r²SCAN shifted to the HSE06 gap gives Ba₂F₆ORu (No. 9) (remark: The value of electronic_permittivity lies beyond what a crystal can have, so it's doubtful) a clamped-ion dielectric permittivity ε(∞) of 82.2, a long-wavelength birefringence of 13.819, a Δn(589 nm) of 1.625, an optical absorption edge at 1 μm⁻¹ (direct transitions only) of 0.36 eV and a calculated excess of the optical onset over the energy gap of 0.00 eV. r²SCAN and r²SCAN+rVV10 gives AgP₂S₆Y (No. 163) a clamped-ion dielectric permittivity ε(∞) of 5.54, a lattice contribution to the static dielectric constant of 3.84, an optical index n of 2.35, a birefringence magnitude of 0.406, a reflectance in the transparent region below the gap of 0.163 and an αe of 32.2 Å³ per formula unit. DFT-HSE06 predicts that MoSe₁₆W₇ (No. 187) has a clamped-ion dielectric permittivity ε(∞) of 11.5, an optical index n of 3.39, a birefringence magnitude of 1.290, a reflectance in the transparent region below the gap of 0.296 and an αe of 92.1 Å³ per formula unit. r²SCAN and r²SCAN+rVV10 predicts that AgSeSrTe₂Y (No. 63) has a clamped-ion dielectric permittivity ε(∞) of 7.77, a lattice contribution to the static dielectric constant of 8.35, an optical index n of 2.79, a birefringence magnitude of 0.085, a reflectance in the transparent region below the gap of 0.223 and an αe of 28.3 Å³ per formula unit. DFT-r2SCAN gives N₃PSi (No. 9) a clamped-ion dielectric permittivity ε(∞) of 3.94, a lattice contribution to the static dielectric constant of 3.71, an optical index n of 1.99, a birefringence magnitude of 0.121, a reflectance in the transparent region below the gap of 0.109 and an αe of 6.63 Å³ per formula unit. DFT-r2SCAN gives O₄SbY (No. 2) a clamped-ion dielectric permittivity ε(∞) of 4.01, a lattice contribution to the static dielectric constant of 9.85, an optical index n of 2.00, a birefringence magnitude of 0.052, a reflectance in the transparent region below the gap of 0.112 and an αe of 8.97 Å³ per formula unit. Measurements on Ca2SiO4 (Pnma) find a refractive index of 1.645 (powder, at 589 nm, middle principal value, petrographic microscope) and a size of the birefringence of 0.012 (γ). DFT-r2SCAN gives gamma-Ca2SiO4 (Pnma) a clamped-ion dielectric permittivity ε(∞) of 2.82, a lattice contribution to the static dielectric constant of 4.80, an optical index n of 1.68, a birefringence magnitude of 0.018, a reflectance in the transparent region below the gap of 0.064 and an αe of 8.65 Å³ per formula unit. r²SCAN and r²SCAN+rVV10 predicts that Mo₂O₁₁Ta₂ (No. 166) (remark: has imaginary modes) has a clamped-ion dielectric permittivity ε(∞) of 4.20, an optical index n of 2.05, a birefringence magnitude of 0.146, a reflectance in the transparent region below the gap of 0.118, an αe of 28.2 Å³ per formula unit and a maximum polar LO phonon wavenumber of 1061 1/cm. r²SCAN+U and HSE06 gives AgFeO₈S₂ (No. 12) a clamped-ion dielectric permittivity ε(∞) of 3.13, a lattice contribution to the static dielectric constant of 6.88, an optical index n of 1.77, a birefringence magnitude of 0.050, a reflectance in the transparent region below the gap of 0.077 and an αe of 15.2 Å³ per formula unit. DFT-HSE06 predicts that In₂O₇Pd₂ (No. 227) has a clamped-ion dielectric permittivity ε(∞) of 7.19, an optical index n of 2.68, a birefringence magnitude of 0.000, a reflectance in the transparent region below the gap of 0.209 and an αe of 19.8 Å³ per formula unit. DFT-HSE06 gives O₆PdRuSr (No. 149) a clamped-ion dielectric permittivity ε(∞) of 6.85, an optical index n of 2.62, a birefringence magnitude of 0.963, a reflectance in the transparent region below the gap of 0.200 and an αe of 19.6 Å³ per formula unit. DFT-HSE06 predicts that lithium hexafluoroniobate (No. 148) has a clamped-ion dielectric permittivity ε(∞) of 2.13, an optical index n of 1.46, a birefringence magnitude of 0.001, a reflectance in the transparent region below the gap of 0.035 and an αe of 6.97 Å³ per formula unit.